Computed values

r²SCAN+rVV10 run on Ca7SBr12 in R-3 finished: energy above the ground-state hull = 24 meV/atom, cohesive energy E_c = 4.11 eV atom⁻¹, ρ_calc = 3.31 g/cm^3
r²SCAN+U run on ZnMn2F6 in Pnnm finished: electron effective mass along the b axis = 0.51 mₑ, electron mass parallel to the c-axis = 0.52 mₑ, electron effective mass along [100] = 0.57 mₑ
r2SCAN run on Y10NiAl3 in P63/mmc finished: average Bader charge of Ni = -2.81 e, average Bader charge of Al = -2.07 e
r2SCAN run on BaPt2Ge in Pmmn finished: ⟨V_Bader⟩(Ba) = 27.6 Å3, ⟨V_Bader⟩(Pt) = 24.6 Å3, ⟨V_Bader⟩(Ge) = 18.3 Å3
PBEsol run on Zn5HgSe3Te3 in P3m1 finished: median optical excitation energy = 4.241 eV
r2SCAN run on Ni3RuIr3 in P6_3/m finished: absolute value of the nuclear quadrupole coupling constant of ruthenium = 18.3 MHz, max. NQR freq. (Ru) = 5.48 MHz
r2SCAN run on La2Cu2O5 in C2/m finished: average on-site force constant of La = 182 N/m, average on-site force constant of Cu = 220 N/m, average on-site force constant of O = 141 N/m
rVV10 run on C20H8N2S4 in P2_1, at 1.5 GPa finished: V/N = 10.9 Å³/atom; vs measured: C20H8N2S4 (P21) at ambient pressure: volume 12.16 Å³/atom (298 K, diffraction)